compound; symmetry; system; experiment; functional; cell volume per atom [Å³/atom]
ramsdellite TiO2; Pnma; +2.4% uniaxial strain along [001]; unstrained TiO2 (Pnma): volume 11.43 Å³/atom (diffraction); r2SCAN+D3(BJ); 11.2
γ-TiAl; -; -; -; GGA-PBEsol; 15.8
KAcCu2H6; C2/c; -; -; r²SCAN; 14.7
CsMnPaSe3; Cmcm; -; -; r2SCAN+rVV10; 30.1